## LaTi7O12 (space group P1)
r2SCAN+U results
volume: 11.0 Å^3/atom

## Hf₂CuAg₃ (space group P4mm, #99)
r²SCAN results
volume: 17.6 Å^3/atom

## RhSiTe₃ (space group R3̄, #148)
r2SCAN+rVV10 results
volume: 26.5 Å^3/atom

## NiIr₂ (space group C2/m, #12)
r²SCAN results
volume: 13.2 Å^3/atom

## AgZn₂InS₄ (space group I4̄2m, #121)
r²SCAN results
volume: 21.9 Å^3/atom

## Ga₈P₈PoSe₃₁ (space group P1, #1)
optB86b-vdW results
volume: 27.8 Å^3/atom

## Ba2AlGaSn2H2 (space group P3m1), 1 + 1 superlattice
GGA-PBEsol results
volume: 23.4 Å^3/atom

## AlScZr₂ (space group P4mm, #99)
MACE-MPA-0 (machine-learned potential) results
volume: 21.5 Å^3/atom

## Sn₂Ge₃Se₂Te₃ (space group R3m, #160)
MACE-MPA-0 (machine-learned potential) results
volume: 28.5 Å^3/atom

## Sr₂B₂S₅ (space group P1, #1)
r2SCAN+rVV10 results
volume: 24.8 Å^3/atom

## sulvanite Cu₃VS₄
optB86b-vdW results
volume: 19.2 Å^3/atom
measured: volume 19.59 Å³/atom (diffraction)

## Tl₅Cd₃Cl₁₂ (space group P6̄2m, #189)
r2SCAN+rVV10 results
volume: 27.0 Å^3/atom

## W₃CrO₁₂ (space group Cm, #8)
rev-vdW-DF2 results
volume: 13.7 Å^3/atom

## TlSe-type thallium indium ditelluride
r²SCAN results
volume: 32.8 Å^3/atom
measured: volume 32.28 Å³/atom (diffraction)

## Rb₃SeF₇ (space group P4/mbm, #127)
r²SCAN results
volume: 18.2 Å^3/atom

## CaPdF₄ (space group I4̄m2, #119)
r²SCAN results
volume: 14.5 Å^3/atom